{"compound": "Ca2Pt5Ga4", "space_group": "#69", "method": "DFT-r2SCAN", "remark": "metallic, and in good metals electrons carry most of the heat", "K/G": 2.27, "longitudinal sound velocity [km/s]": 4.22, "vt [km/s]": 2.22, "mean sound velocity vm [km/s]": 2.49, "Debye temp. [K]": 278, "lower limit of lattice thermal conductivity [W/m·K]": 0.68}
{"compound": "Bi2NiO6", "space_group": "#136", "method": "GW (G₀W₀@HSE06)", "computed direct band gap [eV]": 0.70, "spectral weight of the quasiparticle peak at the VBM": 0.71, "Z_CBM": 0.76}
{"compound": "Hf3ZrN", "space_group": "Pm-3m", "system": "neutral Zr-on-Hf antisite, 35-atom cell", "method": "DFT-PBEsol", "D(E) averaged from about 0.4 eV below to about 0.4 eV above EF [states/eV per atom]": 0.807}
{"compound": "BaAu2", "space_group": "#191", "measured": "volume 27.44 Å³/atom (diffraction)", "method": "DFT-PBEsol", "average volume per atom [Å³ per atom]": 27}
{"compound": "Ca4PtAu", "space_group": "#15", "system": "(001)-oriented surface, 10.9 Å thick layer", "method": "DFT-HSE06", "remark": "doubtful: it includes the strain energy of another functional's geometry", "E_surf [J m⁻²]": 0.7}
{"compound": "KNbSe2", "space_group": "#187", "method": "DFT-HSE06", "computed direct band gap [eV]": 1.34}
{"compound": "Li4IrGa2", "space_group": "#166", "method": "DFT-r2SCAN", "computed band gap [eV]": 0.0}
{"compound": "LAMOX", "space_group": "#1", "system": "n-type conduction", "method": "r²SCAN + SOC", "remark": "The electrons are so heavy that they may hop rather than move in bands, which the calculation assumes", "max. power factor/τ (T = 300 K) [×10¹⁰ W/(m K² s)]": 6.2, "max. power factor/τ (T = 600 K) [×10¹⁰ W/(m K² s)]": 6.4, "max. power factor/τ (T = 900 K) [×10¹⁰ W/(m K² s)]": 5.9}
{"compound": "Ta5Nb5Rh2", "space_group": "#12", "method": "DFT-r2SCAN", "average Bader volume per Ta atom [Å^3]": 17.4, "average Bader volume per Nb atom [Å^3]": 16.0, "average Bader volume per Rh atom [Å^3]": 19.9}
{"compound": "Sc3Zn7Al2", "space_group": "R-3m", "method": "DFT-r2SCAN", "density of states at the Fermi energy [per eV per atom]": 0.62}
{"compound": "Ni2TiIn", "space_group": "#123", "measured": "Ni2TiIn (Fm-3m): formation enthalpy -114 kJ/mol (298 K, direct reaction calorimetry)", "method": "DFT-r2SCAN", "E_form [eV/atom]": -0.3}
{"compound": "Sr3CaIrO6", "space_group": "#167", "system": "(11-20)-oriented surface, 2 Sr termination above 2 O, from the bulk band edges", "method": "DFT-r2SCAN", "E_vac − E_VBM [eV]": 2.4}
{"compound": "Sr2CaO3", "space_group": "#164", "method": "DFT-r2SCAN", "modulus of rigidity [GPa]": 64, "E [GPa]": 159}
{"compound": "YAl3N4", "space_group": "#8", "system": "N 1s photoelectron line", "method": "DFT-HSE06", "BE relative to the VBM [eV]": 393.86}
{"compound": "Y4RhIn", "space_group": "#216", "method": "DFT-r2SCAN", "plasma frequency [eV]": 1.13, "Fermi-surface rms average of vF [×10⁵ m/s]": 1.69, "ρ·λ [×10⁻¹⁶ Ω m²]": 71.1}
{"compound": "HfOBr2", "space_group": "#71", "method": "vdW-DF-cx", "E_form [eV/atom]": -2.1}
{"compound": "trigonal platinum dibismuthide", "space_group": "#157", "measured": "PtBi2 (pyrite, Pa-3): density 13.526 g/cm³ (298 K)", "method": "rev-vdW-DF2", "calculated density [g/cm³]": 12.86, "E_compound − E_competing phases [meV/atom]": 16, "DOS at the Fermi level [per eV per atom]": 0.33}
{"compound": "Fm-3m ZrO2(111) on Imma Zn2SnO4(101) [spinel (111)]", "method": "r²SCAN+rVV10 with HSE06 band edges", "barrier height for holes going from ZrO2 to Zn2SnO4 [eV]": -2.50, "barrier height for electrons going from Zn2SnO4 to ZrO2 [eV]": -0.32}
{"compound": "Ti2SiMoC4", "space_group": "#156", "system": "(0001)-plane biaxial strain: -1%", "method": "DFT-r2SCAN", "average volume per atom [Å³ per atom]": 12}
{"compound": "Tl3MgCd2F9", "space_group": "#164", "method": "DFT-r2SCAN", "electron effective mass [m_e]": 0.57}
{"compound": "LaTiTaIr2", "space_group": "I-4m2", "method": "DFT-r2SCAN", "average volume per atom [Å³ per atom]": 21}
{"compound": "NaPrO2", "space_group": "#141", "system": "Mg_Pr", "method": "DFT-HSE06", "remark": "4f levels left out", "E(+/2+) - E_VBM [eV]": 0.37, "E_CBM - E(+/2+) [eV]": 4.37, "E(-/+) - E_VBM [eV]": 1.04, "E_CBM - E(-/+) [eV]": 3.70}
{"compound": "LaAu2Si", "space_group": "#63", "method": "DFT-r2SCAN", "reflectance dip wavelength [nm]": 750, "dip reflectance [%]": 50}
{"compound": "K4NaCl5", "space_group": "R-3m", "method": "r²SCAN+rVV10", "in-plane (ab) electron effective mass [m_e]": 0.44, "conduction-band effective mass along c [m_e]": 0.45}
{"compound": "(SF6)(SeF6)7", "space_group": "#148", "method": "HSE06+D3", "E_form [eV/atom]": -1.7}
{"compound": "Ba4InO", "system": "(001)-oriented slab, ~9 Å thick, indexed on the ordered crystal's axes, outermost Ba replaced by Ca", "method": "DFT-r2SCAN", "vacuum work function [eV]": 2.6}
{"compound": "FrLiS", "space_group": "#63", "method": "DFT-PBEsol", "hole eff. mass (directional harmonic avg.) [m_e]": 1.191, "VRH shear modulus G [GPa]": 5.08, "polycrystalline Young's modulus (Hill) [GPa]": 13.60, "Poisson's ratio (Voigt–Reuss–Hill average)": 0.337, "isotropic aggregate VP [km/s]": 2.233}
{"compound": "Cr(110) on KBr(110) (rock salt structure)", "method": "r²SCAN+rVV10", "remark": "this method failed a lab check: a work of adhesion's change between two substrates", "separation work [J m⁻²]": 0.64, "adhesion energy Wad (capped at twice the metal's surface energy) [J m⁻²]": 0.64, "contact angle [deg]": 143}
{"compound": "Fr3RbSe2", "space_group": "P-4m2", "method": "r²SCAN+rVV10", "rubidium 4p occupation number per atom": 6.0, "occupied Rb 4p band center relative to the valence band maximum [eV]": -11.39, "selenium 4p occupation number per atom": 5.4, "occupied Se 4p band center relative to the valence band maximum [eV]": -0.46}
{"compound": "Sr3P6O6N8", "space_group": "#147", "system": "n-type conduction", "method": "HSE06 + SOC", "thermoelectric power (TEP) at 600 K with doping of 1e+18 per cubic centimetre [μV/K]": -549, "thermoelectric power (TEP) at 600 K with doping of 1e+19 per cubic centimetre [μV/K]": -353, "thermoelectric power (TEP) at 600 K with doping of 1e+20 per cubic centimetre [μV/K]": -179, "thermoelectric power (TEP) at 600 K with doping of 1e+21 per cubic centimetre [μV/K]": -87}
{"compound": "GaAl3P4", "space_group": "P-43m", "system": "Si on Al's site", "method": "DFT-HSE06", "E(0/+) - E_VBM [eV]": 2.15, "E_CBM - E(0/+) [eV]": 0.16}
{"compound": "L21 TaFe2Al", "method": "DFT-r2SCAN", "frequency of the lowest Γ-point optical mode (negative values denote imaginary frequencies) [1/cm]": 222.8, "lattice thermal conductivity at 300 K, averaged over x, y and z [W/m·K]": 34.75, "directionally averaged lattice thermal conductivity at 300 K without isotope scattering [W/m·K]": 35.28}